Calculated properties

## Li2PbMnF6 [R3]
r2SCAN+U results
mean atomic volume: 11.8 Å^3/atom

## ε-Bi2O3 [Pccn, No. 56]
r2SCAN+D4 results
mean atomic volume: 17.6 Å^3/atom
lab value: volume = 17.62 Å³/atom (293 K, diffraction)

## AsCaHNi [P3m1, No. 156]
r²SCAN results
computed energy band gap: 0.00 eV

## AgAl [P3m1, No. 156]
r²SCAN results
near-Fermi-level density of states (DOS, window half-width ≈ 0.2 eV): 0.247 states/eV per atom
average Fermi velocity: 8.398 10⁵ m/s
isotropically averaged Drude plasma energy: 6.625 eV
intraband plasma frequency ωp (E ∥ ab): 6.811 eV
c-axis Drude plasma frequency: 6.237 eV
directionally averaged resistivity–mean free path product: 12.29 10⁻¹⁶ Ω m²

## CrLiO4V [Imma, No. 74]
r2SCAN+U results
ρ: 4.09 g/cm^3
decomposition energy (negative if stable): 23 meV/atom

## Ga5P4As [R3m], at 0.5 GPa
GGA-PBEsol results
mean atomic volume: 20.5 Å^3/atom

## LuRu2Si2 [I4/mmm, No. 139]
GGA-PBEsol results
mean atomic volume: 15.9 Å^3/atom
lab value: volume = 16.06 Å³/atom (diffraction)

## Mn2O6TiZr [R3, No. 146], +1% strain applied along the [1-100] axis
PET-OMat-S (machine-learned potential) results
mean atomic volume: 12.0 Å^3/atom

## fluorite CdF2 [Fm-3m, No. 225], external pressure of 12 GPa
PBE0@PBE results
computed energy band gap: 6.23 eV
lab value: CdF2 (cubic fluorite, Fm-3m) at ambient pressure: band gap = 8.0 eV

## Ba2O6VW [R-3m, No. 166]
r2SCAN+U results
largest atom-resolved magnetic moment: 1.87 Bohr magnetons
net magnetization: 0.00 T
energy gain of the FM state over the most stable alternative spin configuration: -90 meV per magnetic atom

## O5Ta2 [Pmmn, No. 59], (010) plane strained biaxially by -0.5%
GGA-PBE results
longest Ta bond length in the first coordination shell: 2.232 angstrom
out-of-plane strain normal to (010): 0.426 %

## BaBi2Pd [Cmcm, No. 63]
r²SCAN results
mean atomic volume: 31.1 Å^3/atom

## ThRe2SiC [Cmcm]
r²SCAN results
computed energy band gap: 0.00 eV

## NNaSn [P63mc, No. 186]
r²SCAN results
mean atomic volume: 17.4 Å^3/atom
lab value: volume = 17.44 Å³/atom (220 K, diffraction)

## AcKO6Sn2 [I-42m, No. 121]
mBJ results
computed offset of the smallest direct gap above Eg from the modified Becke–Johnson (mBJ) potential: 0.05 eV

## BaP2Rh2 [I4/mmm, No. 139]
r2SCAN+rVV10 results
formation enthalpy: -1.10 eV atom⁻¹

## I2PSbZn4 [I-4, No. 82]
r²SCAN results
formation enthalpy: -0.36 eV atom⁻¹

## Rb2MgGeTe4 [I-42m]
r2SCAN+rVV10 results
formation enthalpy: -0.86 eV atom⁻¹

## Au3Cs3P2 [Cmce, No. 64]
HSE results
computed minimum direct band gap: 1.81 eV

## Li6NbO6Rb [R-3m, No. 166]
r²SCAN results
ρ: 3.69 g/cm^3
decomposition energy (negative if stable): 0 meV/atom
cohesion energy: 4.72 eV atom⁻¹

## Mg4Rh3Sb [Im-3m, No. 229]
r²SCAN results
ρ: 6.72 g/cm^3
decomposition energy (negative if stable): 213 meV/atom
cohesion energy: 3.55 eV atom⁻¹
DOS(EF): 0.65 per eV per atom

## zinc-blende GaSb [F-43m], at 0.5 GPa
GGA-PBEsol results
mean atomic volume: 28.2 Å^3/atom

## O8RbS2Sc [P-3, No. 147]
r²SCAN results
ρ: 2.94 g/cm^3
decomposition energy (negative if stable): -22 meV/atom
cohesion energy: 5.00 eV atom⁻¹

## Cs2F5OV [I4mm, No. 107]
r²SCAN results
ε_elec from r2SCAN: 2.27